According to r2SCAN+rVV10, rhombohedral Cr3GaTe8V (#160) (T/K = 300) has an ω at 50% κph accumulation (100 nm grains) of 37 1/cm and an ω at 90% κph accumulation (100 nm grains) of 82 1/cm.

According to r2SCAN, L21 Fe2SnTi has a mass density of 8.01 g/cm^3, a signed distance to the hull of all other phases (positive above) of 69 meV atom⁻¹, an atomisation energy per atom of 4.43 eV per atom and an electronic DOS g(EF) of 0.55 per eV per atom.

At the HISS level, monoclinic AsFS (#4) shows a conduction-band effective mass of 0.60 m_0.

At the r2SCAN level, orthorhombic Hf2NY (#65) shows a bulk modulus B of 114 GPa.

According to HSE06, orthorhombic FeO8SbSr4 (#65) has a calculated bandgap energy of 3.63 eV.

According to r2SCAN + spin-orbit coupling, triclinic C14H32N6 (#2) has a valence-band spin-splitting energy of 0.00 meV, a spin-splitting parameter α of the valence band of 0.00 eV Å, a CB spin splitting of 0.00 meV and a spin-splitting coefficient αCB of 0.00 eV Å.

At the r2SCAN+U level, rhombohedral HfI6V (#146) shows a calculated direct gap Eg^dir of 1.97 eV.

At the r2SCAN+U level, monoclinic BiFeO6Tl2 (#15) shows a magnitude of the Fe spin magnetic moment with spin-orbit coupling of 3.98 μB.

At the r2SCAN level, tetragonal Mg2O4Ru (#91) shows a d(log moment)/d(log volume) of 0.06 and a bulk modulus of 164 GPa.

According to PBEsol, tetragonal Al10Cu2NbTaTi2 (#139) has a volume of 15.3 Å^3/atom.

According to r2SCAN, orthorhombic Ag4BrF3 (#65) has an interband absorption edge of 2.29 eV, a solar energy absorption of an opaque layer of 84 %, a light transmittance τv of a 10 nm layer of 85 %, a hyperbolic spectral bandwidth Δ(ħω) of 0.00 eV and a mean imaginary part of the interband dielectric function from 800 to 2500 nm of 0.15.

At the HSE06 level, a random solid solution of CuGaSe0.75S1.25 (#122) shows a calculated bandgap energy of 1.81 eV.

At the r2SCAN level, orthorhombic CaMg2MoN4 (#31) shows a frequency of the strongest IR mode of 723 1/cm, a band strength A of the most intense IR absorption of 2229 km/mol, an IR intensity summed over all modes of 8459 km/mol and a highest infrared-active longitudinal optical mode frequency of 901 1/cm.

At the r2SCAN and HSE06 level, trigonal MnO6Pt2 (#162) shows a highest infrared-active longitudinal optical mode frequency of 685 1/cm.

At the r2SCAN+rVV10 level, Hg2CdSeS2 (Cmc21) shows a m*_DOS (electrons) of 0.040 m_0, an effective density of states for electrons at room temperature of 2e+17 cm⁻³, a splitting between the lowest and second-lowest conduction bands of 1.62 eV, a mh* of 1.0 m_0, a density-of-states mass md* for holes of 1.2 m_0 and an effective density of states for holes at room temperature of 3.4e+19 cm⁻³.

According to r2SCAN+rVV10, orthorhombic CsPdRbSe2 (#44) has an abs(CQ) for Rb of 14.3 MHz, a highest zero-field quadrupole resonance frequency of the Rb nuclei of 7.56 MHz, a zz component of the Se electric-field-gradient tensor in its principal axis system of -21.7 ×10²¹ V/m² and a selenium electric field gradient (EFG) asymmetry parameter of 0.19.

According to r2SCAN+rVV10 and r2SCAN, monoclinic Ag2CdGeSe2Te2 (#5) has a frequency of the strongest IR mode of 260 1/cm, a band strength A of the most intense IR absorption of 211 km/mol, an IR intensity summed over all modes of 1034 km/mol and a highest infrared-active longitudinal optical mode frequency of 270 1/cm.

At the r2SCAN level, cubic Ba2BiO6Sc (#225) shows an average Ba vibrational frequency ωav of 99 1/cm, an average Bi vibrational frequency ωav of 171 1/cm, an average Sc vibrational frequency ωav of 279 1/cm and an average O vibrational frequency ωav of 353 1/cm.

According to r2SCAN, Sc2ZrRh3 (Cmmm) (remark: metallic, and in good metals electrons carry most of the heat) has a B/G of 5.19, a compressional wave velocity of 4.92 km/s, a S-wave velocity VS of 1.92 km/s, a Debye velocity of 2.18 km/s, a Debye temperature of 253 K and a κph,min of 0.74 W/m·K.

According to r2SCAN+rVV10, La4YS7 (Cm) has an avg. Bader vol. (La) of 21.4 Å³, an avg. Bader vol. (Y) of 14.8 Å³ and an avg. Bader vol. (S) of 29.9 Å³.

According to PBE+D3, full-Heusler GeRu2Ti has an a-axis lattice constant of 6.018 angstrom. Experiment gives it a = 6.034 Å (polycrystal, 300 K, powder X-ray diffraction).

According to r2SCAN+rVV10, trigonal AsGaSSi (#156) has an electron mass m* in the basal (ab) plane of 0.62 m_0 and an electron mass parallel to the c-axis of 0.33 m_0.

At the DD-RSH-CAM level, carbon incorporated on the antimony sublattice in rhombohedral AlSbTeZn (#160) shows a (0/-) CTL above the VBM of 0.05 eV and a (0/-) CTL below the CBM of 2.23 eV.

According to r2SCAN, orthorhombic Ni5P2Sc (#71) has a lightness (L*) of 76, a CIE 1976 a* coordinate of 2, a CIELAB yellow-blue coordinate b* of 8 and a CIELAB chroma of 8.